First-principles data

| crystal | symmetry | case | method | result | experiment |
|---|---|---|---|---|---|
| CaSnO3 | Cmcm | +1% uniaxial strain along [100] | GW (G0W0@PBEsol) | calculated E$_g$^dir 4.118 eV | - |
| SnZrHf$_2$S$_8$ | P1 | pressurized to 1 GPa | HSE06+D3(BJ) | calculated E$_g$^dir 1.553 eV | - |
| CdNaF$_3$ | R3c | -2% axial strain in the [11-20] direction | DD-PBE0 | calculated E$_g$^dir 8.331 eV; 50th-percentile optical transition energy 18.15 eV | - |
| GaB$_2$N$_2$P | I-4m2 | -1.2% (001) biaxial strain | HSE06@PBE | calculated E$_g$^dir 1.847 eV | - |
| MgCdZn4Se6 | P3m1 | -2.25% uniaxial strain along [1-100] | r²SCANh | calculated E$_g$^dir 1.982 eV | - |
| AlBaBO$_3$F$_2$ | P6$_3$/m | - | DFT (LDA) | calculated E$_g$^dir 6.346 eV | AlBaBO3F2 (P-62c): optical gap = 7.52 eV (UV absorption edge) |
| ordered Mg$_{0.4}$Cd$_{0.6}$S$_{0.4}$Se$_{0.6}$ | R3m | fixed Mg$_2$Zn$_3$S$_2$Se$_3$ cell | DFT-PBEsol | calculated E$_g$^dir 1.249 eV | - |
| SiCl$_4$ (silicon tetrachloride) | I-43m | pressurized to 1 GPa | DD-r²SCANH | calculated E$_g$^dir 10.03 eV | - |
| H4NI | P4/nmm | - | DD-r²SCANH | calculated E$_g$^dir 6.155 eV | - |
| GaNbO$_4$ (gallium niobate) | I-4m2 | - | DD-r²SCANH | calculated E$_g$^dir 4.077 eV | - |
| ordered CuIn$_{0.5}$Al$_{0.5}$S$_2$ | I-42m | -4.5% [001] uniaxial strain, lateral dimensions fixed | r²SCAN+D3(BJ)-ATM | calculated E$_g$^dir 1.060 eV | - |
| Al5As2Sb3 | I-4m2 | +2% biaxial strain in the (001) plane | r²SCANh | calculated E$_g$^dir 1.455 eV | - |
| In$_2$Sc$_2$As$_3$F$_3$ | C2 | - | DFT (LDA) | calculated E$_g$^dir 0.238 eV | - |
| Ta$_2$O$_5$ (tantalum pentoxide) | Pmmn | -3% biaxial strain in (001), no Poisson relaxation | HSE03 | calculated E$_g$^dir 4.573 eV | unstrained Ta2O5 (Amm2): band gap = 4.0 eV (powder, diffuse reflectance) |
| 3R-tungsten disulfide | - | +4.5% [1-100]/[11-20] shear strain | GFN1-xTB (tight binding) | calculated E$_g$^dir 1.931 eV | unstrained WS2 (3R, R3m): smallest direct gap = 2.06 eV (77 K, A exciton transition energy, exciton binding not added) |
| Mg3Zn3S4Se2 | P4mm | - | hybrid DFT (HSE06) | calculated E$_g$^dir 1.818 eV | - |